formula	symmetry	case	method	remark	calculated bandgap [eV]	measured
Dy3CuSiSe7	P63	-	r2SCAN+rVV10	4f levels left out	1.8	-
InAlP2	P-4m2	-2.4% uniaxial strain along [100]	GW (G₀W₀@LDA)	-	2.1	In0.5Al0.5P (zincblende random alloy, F-43m): smallest direct gap = 2.6 eV (film, low-temperature optical absorption)
PbIF	P4/nmm, #129	-	hybrid DFT (HSE06)	-	3.1	-
ordered Rb$_{0.5}$Li$_{0.5}$Cl	I$\bar{4}$2d, #122	-	hybrid DFT (HSE06)	-	6.3	-
rocksalt ZrC	Fm$\bar{3}$m, #225	at 12 GPa	PW91	-	0.0	-
RbInSi$_2$Te$_6$	P1, #1	-	hybrid DFT (HSE06)	-	2.1	-
CsSc(SeO4)2	P-3m1	-	hybrid DFT (HSE06)	-	6.0	-
ZnSiN$_2$	P3m1, #156	applied [11$\bar{2}$0]–[1$\bar{1}$00] shear of +2.25%	PBE0@PBE	-	2.7	-
Ta2O5	Pbam	-	DFT-PBE	-	3.0	Ta2O5 (phase not stated): band gap = 4.2 eV (300 K)
alpha-B	R-3m	-0.8% biaxial strain in the (10-10) plane	HSE06@PBE	-	1.9	unstrained B (phase not stated): band gap = 1.55 eV (298 K)
Mn2O3	P-31c	-	r2SCAN+U	-	0.6	Mn2O3 (ζ, perovskite, P-1): band gap = 0.45 eV (direct)
β-Bi$_5$O$_7$I	-	-	HSE06+D3	-	3.8	Bi5O7I (orthorhombic, Ibca): band gap = 2.59 eV (powder, UV-Vis diffuse reflectance)
Mo$_2$SbS$_2$	P2$_1$/m, #11	-	r2SCAN+rVV10	-	0.0	-
KNbO$_3$	Pm$\bar{3}$m, #221	-	B3PW91	-	3.0	-
cubic perovskite KZnF$_3$	-	-	PBEsol+U	-	4.1	-
AlBAs$_2$	P$\bar{4}$m2, #115	-	DFT-PBEsol	-	0.6	-